Q: What does HSE06 hybrid DFT give for orthorhombic LiHgI3 (Cmc21)?
A: The calculated band gap is 2.71 eV.

Q: What does DFT (PBEsol) give for trigonal C4VMo7 (P3m1)?
A: The bulk modulus is 284 GPa.

Q: What does r2SCAN meta-GGA give for La2NCl (R-3m)?
A: The resistivity from phonons at 300 K (in the basal plane) is 26.28 μΩ cm, the resistivity from phonons at 300 K (along c) is 368.4 μΩ cm, the electron-phonon coupling constant λ is 0.237 and the electrons' mean free path at 300 K is 10.84 nm.

Q: What does HSE06 hybrid DFT give for VPd2Au (P4/mmm) (-0.75% uniaxial strain along [100])?
A: The density of states within about 0.2 eV of the Fermi level is 0.696 states/eV per atom, the mean Fermi velocity is 4.734 10⁵ m/s, the energy relative to the unstrained cell is 0.387 meV/atom and the uniaxial stress, positive in tension is -0.263 GPa.

Q: What does HSE06 hybrid DFT give for interstitial Fe in alpha-Si3N4 (P31c) (remark: further charges may be stable)?
A: The zero phonon line (electron capture at charge +2) is 4.21 eV, the relaxation energy (electron capture at charge +2) is 0.65 eV, the mean phonon energy (electron capture at charge +2) is 79 meV, the classical barrier to nonradiative capture (electron capture at charge +2) is 4.86 eV, the emission peak if radiative (electron capture at charge +2) is 3.56 eV and the emission width at 300 K (electron capture at charge +2) is 0.56 eV.

Q: What does r²SCAN+U give for monoclinic AgFeGe2O6 (C2/c)?
A: The electrons per atom (filled shells, Ge 4p) is 1.0, the band centre from the valence band top (filled shells, Ge 4p) is -5.10 eV, the electrons per atom (filled shells, O 2p) is 5.1 and the band centre from the valence band top (filled shells, O 2p) is -3.41 eV.

Q: What does r2SCAN meta-GGA give for rhombohedral Ca3Ni7Pd2 (R-3m)?
A: The resistivity times mean free path along worst axis is 23.4 ×10⁻¹⁶ Ω m² and the spin polarisation of current is 19 %.

Task: estimate the r²SCAN+rVV10 result for orthorhombic NiZrTe2 (Cmce).
Answer: field gradient Vzz (Ni) 0.76 ×10²¹ V/m², field gradient's asymmetry (Ni) 0.73, quadrupole coupling size (Ni) 2.97 MHz, highest NQR line (Ni) 1.61 MHz, field gradient Vzz (Zr) 8.21 ×10²¹ V/m² and field gradient's asymmetry (Zr) 0.46

Task: estimate the r²SCAN+rVV10 with HSE06 band edges result for interstitial sulfur (S_i) in hexagonal WS2 (P-6m2) (remark: further charges may be stable).
Answer: transition level above valence band (0/-2) 1.48 eV and transition level below conduction band (0/-2) 0.21 eV

Q: What does r²SCAN with spin–orbit coupling give for monoclinic Na2NbOF5 (Cm)?
A: The valence spin splitting is 0.00 meV and the conduction spin splitting is 0.00 meV.

Task: estimate the r2SCAN meta-GGA result for hexagonal PaPuGa6 (P-6m2).
Answer: plasma frequency 2.68 eV, rms Fermi velocity 3.14 ×10⁵ m/s, resistivity times mean free path 25.0 ×10⁻¹⁶ Ω m², lowest plasma frequency 2.14 eV, highest plasma frequency 3.51 eV and resistivity times mean free path along best axis 16.9 ×10⁻¹⁶ Ω m²

Q: What does r²SCAN+rVV10 give for rhombohedral SrLaAsSe (R3m) (remark: without LO-TO splitting)?
A: The highest zone-center phonon is 171 cm-1.

Q: What does r2SCAN meta-GGA give for orthorhombic KPtGe2 (Cmcm)?
A: The resistivity times mean free path along worst axis is 36.8 ×10⁻¹⁶ Ω m².

Task: estimate the r²SCAN+rVV10 shifted to the HSE06 gap result for monoclinic ordered Sn0.75Ge0.25S (Pm).
Answer: refractive index at long wavelengths 3.43, electronic permittivity 11.8, refractive index at 589 nm 4.35, birefringence at long wavelengths 0.189, birefringence at 589 nm 0.307 and onset of direct absorption at 1 per μm 1.68 eV

Q: What does vdW-DF-cx give for Rh2CdHg3 (Cmmm) (+3% uniaxial strain along [010], other dimensions held)?
A: The density of states within about 0.2 eV of the Fermi level is 0.410 states/eV per atom.

Q: What does r2SCAN meta-GGA give for a film with its surfaces parallel to the (100) planes of Ir8Rh (about 8 Å thick ({110} on the underlying cubic axes), with Ni for the outermost Ir)?
A: The magnetic moment is 0.41 μB/atom.

Q: What does r²SCAN+rVV10 give for monoclinic C6H10N3O11P2Tb (C2/c)?
A: The formation energy is -1.06 eV/atom.

Q: What does r2SCAN meta-GGA give for marcasite-type RuSb2?
A: The lattice thermal conductivity along a at 300 K by the Boltzmann equation in r2SCAN is 23.88 W/(m K), the lattice thermal conductivity along b at 300 K by the Boltzmann equation in r2SCAN is 24.55 W/(m K), the lattice thermal conductivity along c at 300 K by the Boltzmann equation in r2SCAN is 23.23 W/(m K), the free path beyond which half of the heat is carried at 300 K by the Boltzmann equation in r2SCAN is 56.9 nm, the mean lattice thermal conductivity with one isotope of each element at 300 K by the Boltzmann equation in r2SCAN is 25.10 W/(m K) and the share of the heat-carrying phonons' scattering that is by four-phonon collisions at 300 K by the Boltzmann equation in r2SCAN is 5.2 %.

Q: What does r²SCAN+U give for Rb5Np2F12 (P-1)?
A: The nearest neighbours (Np–F) is 2.24 Å and the nearest neighbours (Rb–F) is 2.66 Å.

Q: What does DFT-LDA give for orthorhombic ordered In0.25Ga0.25Al0.5N (Amm2)?
A: The volume is 11.6 Å³/atom.

Q: What does r2SCAN meta-GGA give for orthorhombic BaAgScTe3 (Cmcm)?
A: The magnetic moment is 0.00 μB/atom.

Q: What does HISS give for cubic MnCo2Ge (Fm-3m)?
A: The calculated band gap is 0.00 eV.
As measured, MnCo2Ge (Fm-3m) has a band gap of 0 eV (L21 Heusler, metallic, no gap).

Task: estimate the HSE06 with spin–orbit coupling result for conduction-band electrons in trigonal Sc2TeO6 (P321).
Answer: highest power factor over relaxation time (300 K) 4.0 ×10¹⁰ W/(m K² s), highest power factor over relaxation time (600 K) 11 ×10¹⁰ W/(m K² s) and highest power factor over relaxation time (900 K) 19 ×10¹⁰ W/(m K² s)

Q: What does r²SCAN+D4 give for Ba3Zr2S7 (P42/mnm)?
A: The volume is 26.7 Å³/atom.
Experiment gives it a volume of 26.32 Å³/atom (153 K, diffraction).

Q: What does HSE06 hybrid DFT give for orthorhombic CsNa2Bi (Pmmn)?
A: The calculated least direct gap is 0.49 eV, the calculated band gap with spin-orbit coupling is 0.08 eV and the calculated least direct gap with spin-orbit coupling is 0.08 eV.

Q: What does r²SCAN+rVV10 give for Fm-3m VN(100) on F-43m BeTe(100)?
A: The shortest distance across is 1.61 Å and the interface dipole is -1.62 eV.

Task: estimate the r²SCAN+rVV10 result for triclinic C16H32CoN2O16P4 (P-1).
Answer: electron density of states mass 12 m_e, effective density of conduction states at 300 K 9.9e+20 per cm³, distance to the next conduction band of its spin 1.22 eV, distance to the conduction bottom of the other spin 1.40 eV, hole density of states mass 13 m_e and effective density of valence states at 300 K 1.1e+21 per cm³

Task: estimate the r2SCAN meta-GGA result for HfNbMn4 (P63mc).
Answer: magnetic moment 0.00 μB/atom

Task: estimate the r²SCAN+rVV10 result for triclinic La3CI5 (P-1).
Answer: calculated least direct gap 0.34 eV and calculated band gap with spin-orbit coupling 0.23 eV

Task: estimate the r²SCAN+rVV10 result for a NbS3-HP(10-1) slab (top layer S, then 2 S).
Answer: surface energy 0.19 J/m2

Task: estimate the r²SCAN+rVV10 result for a trigonal Na2YO2(0001) slab (P-3m1).
Answer: surface energy 0.52 J/m2

Q: What does PBEsol+DMFT give for O substituting for N in MnCN2 (R-3m) (1 in 16)?
A: The largest lasting moment of a d shell in the paramagnet is 4.758 μB and the largest instantaneous moment of a d shell is 4.783 μB.